RuPdSi2 (space group P4/mmm) was studied in GGA-PBEsol, where its elastic Debye temperature θD equals 374.7 K.
Ti2PtAl (space group P3m1) was studied in GGA-PBEsol, where its elastic Debye temperature θD equals 364.3 K.
Within GGA-PBEsol, BeCdSSe (space group P3m1) is found to have an elastic Debye temperature θD of 282.5 K.
Within PET-OMAD-S (machine-learned potential), niobium diphosphide (space group C2/m) is found to have an elastic Debye temperature θD of 532.4 K.
PdAuSnSb (space group P3m1) was studied in r²SCAN, where its elastic Debye temperature θD equals 201.9 K.
Within GGA-PBEsol, BaMg2Sb2 (space group P-3m1) is found to have an elastic Debye temperature θD of 249.4 K.
Ti2RuCu (space group P4mm) was studied in GGA-PBEsol, where its elastic Debye temperature θD equals 421.0 K.
Within GGA-PBEsol, ZrScN2 (space group Pmmn) ((2+2) SL) is found to have an elastic Debye temperature θD of 800.5 K.
Within AM05, K4HI3 (space group Pm-3m) is found to have an elastic Debye temperature θD of 143.4 K.
Within GGA-PBE, BaSrNb2O6 (space group P4/mmm) is found to have an elastic Debye temperature θD of 525.5 K.
Within PET-OMAD-S (machine-learned potential), Al2Mo (space group P4/mmm) is found to have an elastic Debye temperature θD of 435.9 K.
Within GGA-PBEsol, hcp yttrium is found to have an elastic Debye temperature θD of 249.1 K. As measured, it has a Debye temperature of 248 K (calorimetric, low-temperature limit).
Within GFN1-xTB (tight binding), ordered AgBr0.25Cl0.75 (space group Pm-3m) is found to have an elastic Debye temperature θD of 146.7 K.
Within GGA-PBE, TaNb (space group Pm-3m) is found to have an elastic Debye temperature θD of 255.8 K. As measured, TaNb (alloy, Im-3m) has a Debye temperature of 260 K (calorimetric, low-temperature specific heat).
Within GGA-PBEsol, AlB2-type vanadium diboride is found to have an elastic Debye temperature θD of 1160 K. When it is measured, the Debye temperature is 693 K (calorimetric, low temperature, acoustic modes only convention, low-temperature heat capacity).
Within GGA-PBEsol, TiSnC2 (space group P-4m2) is found to have an elastic Debye temperature θD of 427.2 K.
Within GGA-PBE, hcp lithium metal is found to have an elastic Debye temperature θD of 346.5 K. In experiments on it, the Debye temperature is 355 K (hcp, calorimetric).
ordered Ta0.5Nb0.5C (space group P-3m1) was studied in DFT-LDA, where its elastic Debye temperature θD equals 587.4 K.
Within GGA-PBEsol, AlB2-type scandium diboride (space group P6/mmm) (under 20 GPa pressure) is found to have an elastic Debye temperature θD of 1217 K. Experimentally, ScB2 (AlB2 type, P6/mmm) at ambient pressure has a Debye temperature of 1020 K.
Within GGA-PBEsol, cadmium telluride (space group Cmc21) is found to have an elastic Debye temperature θD of 157.6 K. In experiments on CdTe (F-43m), the Debye temperature is 161 K (calorimetric, low-temperature heat capacity).
Y3ZrB8 (space group P6/mmm) was studied in PET-OMAD-S (machine-learned potential), where its elastic Debye temperature θD equals 788.4 K.
Within GGA-PBEsol, BPSe4 (space group I-4) is found to have an elastic Debye temperature θD of 250.7 K.
Pd (space group Fm-3m) was studied in r²SCAN, where its elastic Debye temperature θD equals 242.7 K. In the lab, Pd (Fm-3m) shows a Debye temperature of 275 K.
HfNbC2 (space group P4/mmm) was studied in GGA-PBEsol, where its elastic Debye temperature θD equals 643.3 K.
CsCl-type CaPd was studied in GGA-PBEsol, where its elastic Debye temperature θD equals 230.5 K.
Al3Pb (space group Pm-3m) was studied in EAM (force field), where its elastic Debye temperature θD equals 139.5 K.
CdGeN2 (space group R-3m) was studied in DFT-LDA, where its elastic Debye temperature θD equals 496.5 K.
hcp titanium (under 5 GPa pressure) was studied in GGA-PBEsol, where its elastic Debye temperature θD equals 404.4 K. Experimentally, Ti (P63/mmc) at ambient pressure has a Debye temperature of 430 K (approximate).
Within GGA-PBEsol, Ge3Si5 (space group P-4m2) is found to have an elastic Debye temperature θD of 485.3 K.
Bi2ScTiO6 (space group R3) was studied in SevenNet-0 (machine-learned potential), where its elastic Debye temperature θD equals 309.6 K.
Within GGA-PBEsol, Li2ClF (space group P4/mmm) is found to have an elastic Debye temperature θD of 515.5 K.
TiTaCN (space group P3m1) was studied in GGA-PBEsol, where its elastic Debye temperature θD equals 606.5 K.